Simulation summary

crystal; symmetry; case; lab value; theory; remark; result
HfCo3Si2; P6/mmm; -; -; DFT (PBE); -; "density 8.94 g/cm³; energy above competing phases 27 meV/atom; cohesive energy 5.76 eV/atom; states at Fermi level 0.49 per eV per atom"
GeSSe; P3m1; sheet, 3 layers; -; DFT-LDA; -; cleavage energy 0.23 J/m2
Ta2RuCu; I4/mmm; -; -; DFT (PBEsol); -; resistivity at 300 K 27.3 μΩ cm
rock-salt CsF; -; -; CsF (Fm-3m): highest zone-centre phonon 127 cm⁻¹ (film, far-infrared transmission); DFT (PBE); without LO-TO splitting; highest zone-center phonon 99 cm-1
Rb3AuSe2; Ibam; -; -; DFT (PBE); -; "density 4.05 g/cm³; energy above competing phases 79 meV/atom; cohesive energy 2.66 eV/atom"
B1 ScAs; -; -; -; DFT (PBEsol); without LO-TO splitting; highest zone-center phonon 249 cm-1
HfCl2; Fm-3m; -; -; r2SCAN meta-GGA; -; calculated band gap 0.00 eV
4H-AlGaN2 (thickness 20 µm, doping 2e15 cm⁻³); -; -; -; DFT (PBEsol); -; energy above the binaries 14.6 meV per atom
MoSeTe; Cm; sheet, 1 layer; -; PET-OMat-S+D3(BJ) (machine-learned potential); -; cleavage energy 0.61 J/m2
D022 VAl3; I4/mmm; -; -; r2SCAN meta-GGA; -; lowest optical phonon at the zone centre (negative if imaginary) 228.9 cm⁻¹
NaLaSe2; Fd-3m; -; -; DFT (PBE); -; "density 4.56 g/cm³; energy above competing phases -74 meV/atom; cohesive energy 4.39 eV/atom"
LiAlS2; I-42d; -; -; r2SCAN+rVV10; -; "density 2.08 g/cm³; energy above competing phases -77 meV/atom; cohesive energy 4.35 eV/atom"